Calculated properties

At the HSE06 level, LaI3 (lanthanum iodide) in Cmcm shows a calculated minimum direct band gap of 2.89 eV, a calculated Eg^SOC of 2.38 eV and a calculated minimum direct band gap with spin-orbit coupling of 2.70 eV. Experiment gives it a band gap of 3.3 eV.

At the HSE06 level, HgHfCl6 in R-3 shows a calculated minimum direct band gap of 3.41 eV, a calculated Eg^SOC of 3.40 eV and a calculated minimum direct band gap with spin-orbit coupling of 3.40 eV.

At the HSE06 level, C16H10BrFO in P-1 shows a calculated minimum direct band gap of 3.03 eV and a calculated Eg^SOC of 3.01 eV.

According to HSE06, K3Ac3NpS8 in R-3m has a calculated minimum direct band gap of 3.04 eV.

At the HSE06 level, Na3Fe2O6 in C2 shows a calculated minimum direct band gap of 1.88 eV.

According to HSE06, Bi4Se3S3 in Pmc21 has a calculated minimum direct band gap of 1.68 eV.

At the HSE06 level, LiSr2ReN4 in P21/m shows a calculated minimum direct band gap of 2.86 eV, a calculated Eg^SOC of 2.87 eV and a calculated minimum direct band gap with spin-orbit coupling of 2.87 eV.

At the HSE06 level, Na3CoF6 (sodium hexafluorocobaltate(III)) in P21/c shows a calculated minimum direct band gap of 4.17 eV.

According to HSE06, KLiAgCl3 in P21/m has a calculated minimum direct band gap of 4.35 eV and a calculated Eg^SOC of 4.32 eV.

At the HSE06 level, InAlN2 in Pna21 shows a calculated minimum direct band gap of 2.81 eV and a calculated Eg^SOC of 2.81 eV. Experiment gives Al0.5In0.5N (alloy, wurtzite, P63mc) an optical gap of 2.56 eV (film, sputtered on sapphire, degenerate n-type 10^20-10^21 cm-3, Burstein-Moss shifted).

According to HSE06, MgCrSF5 in P-1 has a calculated minimum direct band gap of 2.15 eV.

According to HSE06, CsGaVF6 in P312 has a calculated minimum direct band gap of 3.12 eV.

According to HSE06, Bi2PdAuO6 in P21/c has a calculated minimum direct band gap of 1.38 eV.

At the HSE06 level, Ag2GeTe3 in Cc shows a calculated minimum direct band gap of 1.37 eV and a calculated Eg^SOC of 1.00 eV. Experimentally, Ag2GeTe3 (phase not stated) has a band gap of 0.25 eV (thermal gap, transport).

According to HSE06, hexagonal GST124 has a calculated minimum direct band gap of 0.81 eV.

According to r2SCAN, La2Ti2O5Se2 in C2/m has a calculated minimum direct band gap of 0.95 eV.

At the HSE06 level, RbSbO2 in C2/c shows a calculated minimum direct band gap of 3.23 eV, a calculated Eg^SOC of 3.21 eV and a calculated minimum direct band gap with spin-orbit coupling of 3.23 eV.

At the HSE06 level, Ac2CdOsO8 in P-1 shows a calculated minimum direct band gap of 1.85 eV, a calculated Eg^SOC of 1.77 eV and a calculated minimum direct band gap with spin-orbit coupling of 1.77 eV.

At the HSE06 level, TiVMo2O6 in R3 shows a calculated minimum direct band gap of 2.12 eV.

At the HSE06 level, cubic perovskite RbMgF3 in Pm-3m shows a calculated minimum direct band gap of 9.73 eV and a calculated Eg^SOC of 9.60 eV.

According to HSE06, C4H12Cl4S2Zr in Cc has a calculated minimum direct band gap of 4.33 eV and a calculated Eg^SOC of 4.32 eV.

According to HSE06, ZnTe in R-3m has a calculated minimum direct band gap of 1.75 eV, a calculated Eg^SOC of 1.46 eV and a calculated minimum direct band gap with spin-orbit coupling of 1.46 eV. Measurements on ZnTe (F-43m) find a band gap of 2.3 eV (bulk) and a band gap of 2.39 eV (2 K).

At the HSE06 level, Cs2Sn2Te2Se in C2/m shows a calculated minimum direct band gap of 0.83 eV, a calculated Eg^SOC of 0.51 eV and a calculated minimum direct band gap with spin-orbit coupling of 0.77 eV.

According to HSE06, RbZn4As2P in P4/mmm has a calculated minimum direct band gap of 0.59 eV, a calculated Eg^SOC of 0.52 eV and a calculated minimum direct band gap with spin-orbit coupling of 0.52 eV.

According to GW (G0W0 from r²SCAN), AlPS4 in P222 has a calculated minimum direct band gap of 4.97 eV, a quasi-particle pole strength at the valence band top of 0.78 and a quasiparticle weight at the conduction band minimum of 0.80.

According to HSE06, La2(C4O4)(SO4)2·4H2O in P21/c has a calculated minimum direct band gap of 4.45 eV and a calculated Eg^SOC of 4.46 eV.

At the HSE06 level, orthorhombic perovskite SrTcO3 in Pnma shows a calculated minimum direct band gap of 2.71 eV.

At the revTPSS level, pyrophanite (manganese titanate) in R-3 shows a calculated minimum direct band gap of 1.49 eV.

According to GW (G0W0 from r²SCAN), Mg2TeSe in I-42d has a calculated minimum direct band gap of 4.10 eV, a quasi-particle pole strength at the valence band top of 0.79, a quasiparticle weight at the conduction band minimum of 0.82, a calculated Eg^SOC of 3.94 eV and a calculated minimum direct band gap with spin-orbit coupling of 3.94 eV.

At the r2SCAN level, Cu3GaO3 in Immm shows a calculated minimum direct band gap of 0.82 eV.